Computed values

Q: What does r²SCAN give for KCuMnF6 (space group I-4m2)?
A: The volume is 13.8 Å³/atom.

Task: estimate the PET-OMat-S (machine-learned potential) result for cubic lithium sulfide.
Answer: volume 15.4 Å³/atom
Experimentally, it has a volume of 15.62 Å³/atom (diffraction).

Q: What does GGA-PBEsol give for half-Heusler titanium cobalt antimonide?
A: The volume is 16.4 Å³/atom.

Q: What does r²SCAN+U give for Li₂NiO₃ (space group No. 12)?
A: The volume is 7.9 Å³/atom.

Task: estimate the r²SCAN+rVV10 result for La3MnBi5 (space group P63/mcm).
Answer: volume 29.7 Å³/atom
In the lab, La3MnBi5 (P63/mcm) shows a volume of 29.46 Å³/atom (193 K, diffraction).

Q: What does r²SCAN+D4 give for (CH₄O)₂(Br₂) (space group No. 14)?
A: The volume is 13.1 Å³/atom.

Q: What does PBE+U give for Mn₇O₈ (space group No. 225)?
A: The volume is 11.9 Å³/atom.

Task: estimate the HSE result for PO2 (space group Fdd2).
Answer: volume 16.1 Å³/atom

Task: estimate the r²SCAN result for NaAcCu2Sb2 (space group P-3m1).
Answer: volume 25.1 Å³/atom

Task: estimate the r²SCAN+rVV10 result for Tl₃BaInI₆ (space group No. 36).
Answer: volume 42.4 Å³/atom

Task: estimate the r²SCAN result for Ru₃Rh₄B₃ (space group No. 186).
Answer: volume 11.5 Å³/atom

Task: estimate the GGA-PBEsol result for MgO (space group Fm-3m) (-3.6% biaxial strain in the (111) plane).
Answer: volume 8.8 Å³/atom
In experiments on unstrained MgO (Fm-3m), the volume is 9.28 Å³/atom (77 K, diffraction).

Q: What does PET-OMat-S (machine-learned potential) give for CdCuP (space group P63/mmc)?
A: The volume is 17.4 Å³/atom.

Q: What does PET-OMAD-S (machine-learned potential) give for VFeSb (space group No. 216)?
A: The volume is 15.6 Å³/atom.

Task: estimate the r²SCAN result for DyPd2Tl (space group Fm-3m).
Answer: volume 19.5 Å³/atom

Q: What does GGA-PBEsol give for aluminum arsenide (at p = 2 GPa)?
A: The volume is 22.3 Å³/atom.
In the lab, AlAs (F-43m) at ambient pressure shows a volume of 22.67 Å³/atom (diffraction).

Q: What does GGA-PBEsol give for Cr3Si-type Ti₃Pt?
A: The volume is 15.5 Å³/atom.
Experimentally, Ti3Pt (Pm-3n) has a volume of 15.91 Å³/atom (diffraction).

Q: What does GGA-PBEsol give for ScAg₂Al (space group No. 225)?
A: The volume is 17.3 Å³/atom.
When ScAg2Al (Fm-3m) is measured, the volume is 17.68 Å³/atom (diffraction).

Q: What does optB86b-vdW give for Ti₂AgAl (space group No. 123)?
A: The volume is 16.2 Å³/atom.

Task: estimate the r²SCAN result for KAu₄Sn (space group No. 65) (spin-restricted).
Answer: volume 22.7 Å³/atom

Q: What does r²SCAN give for Na2Hg2SnSb (space group P-6m2)?
A: The volume is 25.6 Å³/atom.

Q: What does r²SCAN give for SrPb(BO₃)₂ (space group No. 148)?
A: The volume is 12.6 Å³/atom.

Q: What does SevenNet-l3i5 (machine-learned potential) give for B2 cobalt aluminide (uniaxial strain ∥ [110]: +0.75%)?
A: The volume is 11.7 Å³/atom.

Task: estimate the r²SCAN result for FrRbHfF₆ (space group No. 216).
Answer: volume 21.4 Å³/atom